Simulation summary

CsCdCmSe3 [Cmcm, orthorhombic] by HSE06 hybrid DFT -> theoretical energy gap 3.01 eV
elpasolite Cs2NaYF6 [Fm-3m] by HSE06 hybrid DFT -> theoretical energy gap 9.30 eV
KBaHO [P4/nmm] by r2SCAN meta-GGA -> theoretical energy gap 2.96 eV
NaSrBi [P-62m], (10-10) surface, 21.6 Å film by HSE06 hybrid DFT -> theoretical energy gap 0.65 eV
PdAu2Zn [I4/mmm, tetragonal] by r2SCAN meta-GGA -> theoretical energy gap 0.00 eV
B2 PtAl [Pm-3m] by HSE06 hybrid DFT -> theoretical energy gap 0.00 eV [experiment: PtAl (P213): band gap 0 eV (a metal, no gap)]
KTl2WCl8 [P2/m] by HSE06 hybrid DFT -> theoretical energy gap 1.25 eV
Mo4AlGeC2 [P-6m2, hexagonal], biaxially strained by +2.4% in the (10-10) plane by vdW-DF3-opt2 -> theoretical energy gap 0.00 eV
MoWS2Se2 [Cm, monoclinic] by DD-PBE0 -> theoretical energy gap 1.30 eV [experiment: MoWS2Se2 (alloy, P63/mmc): optical gap 1.74 eV (nanostructure, UV-Vis absorbance)]
LiZnFeF6 [P321, trigonal] by r²SCAN+U -> theoretical energy gap 3.64 eV
Ba2Ca(BO3)2 [C2/m] by r2SCAN meta-GGA -> theoretical energy gap 4.82 eV
rutile GeO2 [P4_2/mnm, tetragonal] by HSE06 hybrid DFT -> theoretical energy gap 3.65 eV [experiment: band gap 4.68 eV (rutile)]
Ba2Sb2O7 [Imma, orthorhombic] by HSE06 hybrid DFT -> theoretical energy gap 2.86 eV
Al4AsSb3 [Pmm2, orthorhombic], at the lattice parameters of Ga4AsSb3 by LAK -> theoretical energy gap 1.40 eV
Pu3Br3F5 [P-62m] by HSE06 hybrid DFT -> theoretical energy gap 0.00 eV
CaHfO3 [R-3, rhombohedral], start: r²SCAN by GW (G₀W₀@r²SCAN) -> theoretical energy gap 7.35 eV
Ca3CuAg3 [C2/m, monoclinic] by r2SCAN meta-GGA -> theoretical energy gap 0.00 eV
Sr2Mg2Zn3 [C2/m, monoclinic] by r2SCAN meta-GGA -> theoretical energy gap 0.00 eV
Cs2HfBrCl5 [I4mm] by HSE06 hybrid DFT -> theoretical energy gap 4.98 eV
Ge2SeTe, sheet, +1.5% biaxial strain in its plane by evGW0@PBEsol -> theoretical energy gap 1.15 eV
La3CuO5 [P2_1/c, monoclinic] by r2SCAN meta-GGA -> theoretical energy gap 2.55 eV
Cs2NaNbBr6 [Fm-3m, cubic] by r²SCAN+rVV10 -> theoretical energy gap 0.51 eV
SnTiCl6 [Fm-3m, cubic] by r2SCAN meta-GGA -> theoretical energy gap 1.72 eV
Ag2GaSbTe4 [Fmm2, orthorhombic] by r²SCAN+rVV10 -> theoretical energy gap 0.00 eV